| formula | symmetry | case | method | remark | result | observed |
|---|---|---|---|---|---|---|
| NiFeVSi | F-43m | - | r²SCAN | - | mean Bader basin volume V_Bader of V 9.2 Å³; mean Bader basin volume V_Bader of Fe 11.6 Å³; mean Bader basin volume V_Bader of Ni 11.6 Å³; mean Bader basin volume V_Bader of Si 13.0 Å³ | - |
| P63/mmc Tm(10-10) on C2/m NbSb2(20-1) | - | - | r2SCAN+rVV10 | - | work per unit area to separate the interface into two free surfaces 2.63 J m-2; shortest nearest-neighbour distance across the interface 2.84 Å; contact potential difference -1.23 eV | - |
| TlRuLa3 | P63/m | - | r²SCAN | - | Ru quadrupolar coupling constant CQ (absolute value) 189 MHz; highest Ru NQR frequency 56.8 MHz; electric field gradient Vzz at Tl -9.41 ×10²¹ V/m²; asymmetry parameter of the electric field gradient at Tl 0.00 | - |
| tetragonal GeP | I4mm | - | HSE | doubtful: it includes the strain energy of another functional's geometry | formation energy 0.10 eV atom⁻¹ | GeP (C2/m): formation enthalpy -21 kJ/mol (298.15 K) |
| CrVTiC | P4/nmm | - | r²SCAN | - | volume 11.8 Å3/atom | - |
| Ni2Ca3LiN3 | Cccm | - | r²SCAN | the magnetic order is undecided | net magnetic moment μ 0.22 Bohr magnetons per atom | - |
| PtDyGe | Pnma | - | r²SCAN | - | real permittivity ε′ at 633 nm 2.9; optical dielectric constant (imaginary part, 633 nm) 14 | - |
| Ti2ZrPb3O9 | Cm | titanium vacancy (V_Ti), 2a site (0.65, 0, 0.17), most favorable growth conditions for the defect | r2SCAN with HSE06 band edges | further charges may be stable | formation energy in the +1 charge state with the Fermi level at the valence band maximum 4.81 eV; formation energy in the 0 charge state with the Fermi level at the valence band maximum 5.10 eV; formation energy in the -1 charge state with the Fermi level at the valence band maximum 5.95 eV; formation energy in the -2 charge state with the Fermi level at the valence band maximum 6.55 eV; formation energy in the -4 charge state with the Fermi level at the valence band maximum 7.29 eV | - |
| Rb2Se2 | P-62m | arsenic substituting for selenium (As_Se), Wyck. 4h, x/a = 1/3, y/b = 2/3, z/c = 0.2 | DD-RSH-CAM | - | trap level Et − Ev (+/0) 1.37 eV; trap depth Ec − Et (+/0) 1.85 eV; trap level Et − Ev (0/-) 2.95 eV; trap depth Ec − Et (0/-) 0.28 eV | - |
| ThScMnO5 | C2/m | - | PET-OMat, harmonic, on a structure that the potential relaxed and DFT didn't | - | lowest Γ-point optical phonon frequency from a machine-learned potential (negative if imaginary) 44 cm-1; ω_max(Γ) (MLIP, no LO-TO splitting) 699 cm-1; minimum phonon frequency over cell-doubling q-points with a machine-learned interatomic potential (negative values denote imaginary frequencies) 19 cm-1; largest imaginary phonon frequency from a machine-learning potential (given as negative, 0 if none) 0 cm-1; phonon ω_max (MLIP) 715 cm-1; MLIP-predicted mean phonon wavenumber 330 cm-1 | - |
| Nb2TiUO10 | Fddd | - | r²SCAN | - | highest polar longitudinal optical phonon frequency 1014 cm-1 | - |
| BiIn5Ag2Ni2 | P3m1 | under biaxial strain of -1.5% in the (0001) plane | HSE | doubtful | strain energy Es 2.860 meV atom⁻¹ | - |
| NiCo3 | Pmmn | - | r2SCAN + SOC | - | μ₀M_spin 1.65 T | - |
| hexagonal La10Si8O3 (10-10) covered by tetragonal TiAlN2 (001) [rock salt (100)] | - | - | r2SCAN+rVV10 | - | work per unit area to separate the interface into two free surfaces 1.59 J m-2; shortest nearest-neighbour distance across the interface 2.61 Å; contact potential difference -1.32 eV | - |
| hexagonal tungsten diselenide (0001) covered by trigonal praseodymium(III) oxide (0001) | - | - | r2SCAN+rVV10 with HSE06 band edges | 4f levels left out | valence band offset (Pr2O3 relative to WSe2) -1.71 eV; conduction band offset (Pr2O3 relative to WSe2) 2.07 eV | - |
| Bi4SnSi5O18 | Pm | - | r2SCANh | - | computed minimum direct energy gap 4.68 eV; computed SOC-corrected band gap 4.43 eV; ρ 5.73 g/cc; decomposition energy ΔEd (compound minus competing phases) 57 meV atom⁻¹ | - |
| NbCoIrAl | F-43m | - | r²SCAN | - | mean Bader basin volume V_Bader of Nb 12.5 Å³; mean Bader basin volume V_Bader of Co 13.6 Å³; mean Bader basin volume V_Bader of Ir 25.3 Å³; mean Bader basin volume V_Bader of Al 6.1 Å³ | - |
| Ga2Te2Se | I41md | - | vdW-DF3-opt2 | - | computed E_gap 0.76 eV | Ga2Te2Se (defect zincblende with ordered vacancy planes, F-43m): band gap 1.22 eV (optical transmission and reflectance) |
| SiC | - | boron–vacancy pair moving on the silicon sublattice, 4H, q = -2, unpaired electrons: 3 | RPA+ on HSE06's orbitals | The program warned of lost_moment; this method missed its lab check | migration barrier in the (0 0 1) plane 3.44 eV | - |
| In5KS8 | C2/m | - | r²SCAN | - | formation energy -0.88 eV atom⁻¹ | - |
| In5Fe2Zr4 | P2/m | - | r2SCAN + SOC | - | Fe orbital magnetic moment (spin quantization axis along b) 0.037 Bohr magnetons | - |
| AlFe6Si | P4/mmm | - | PET-OMat-S (machine-learned potential) | - | elastic stiffness coefficient c44 118.0 GPa; Poisson's ratio (Hill) 0.326 | - |
| Mn2BaP2 | I4/mmm | (103) face, top layer Mn, then P, from the bulk band edges | HSE | - | surface ionization energy 3.87 eV | - |
| MnBa2Se3 | Pnma | - | r2SCAN+rVV10 | without LO-TO splitting | highest-frequency Γ mode without LO–TO splitting 235 cm-1 | - |